Calculations on V7Ru in I4/mmm with MACE-MPA-0 (machine-learned potential) yield a V/N of 13.5 A^3/atom.
With rVV10, we obtain for WVS3Te in P3m1, #156 a V/N of 20.0 A^3/atom.
Calculations on Al2SiSe in I-42d with HSE06 yield a V/N of 23.3 A^3/atom.
Calculations on Rb2HgI2Cl2 in P21/m, #11 with r²SCAN+rVV10 yield a V/N of 36.2 A^3/atom.
With r2SCAN, we obtain for Y3RhIr2In2Ge in Amm2, #38 a V/N of 20.4 A^3/atom.
Calculations on Ca2TiPd3Sb4 in P-4m2, #115 with r2SCAN yield a V/N of 22.9 A^3/atom.
With Stillinger-Weber (force field), we obtain for ZnSe in P42/mnm, #136 (+0.75% biaxial strain in the (100) plane) a V/N of 25.3 A^3/atom. In the lab, unstrained ZnSe (F-43m) shows a volume of 22.76 Å³/atom (diffraction).
Calculations on PdBiSb in P21/m, #11 with r²SCAN+rVV10 yield a V/N of 25.0 A^3/atom.
With rMS-RPBEl, we obtain for W5Rh in P4/mmm, #123 a V/N of 15.6 A^3/atom.
Calculations on Rb2KNb3O9 in P3m1 (at 12 GPa) with HSE06 yield a V/N of 12.3 A^3/atom.
Calculations on Zr2PdN in P63/mmc, #194 with MS2 yield a V/N of 15.6 A^3/atom.
Calculations on Ag2AuIn in I4/mmm, #139 with r2SCAN yield a V/N of 18.4 A^3/atom.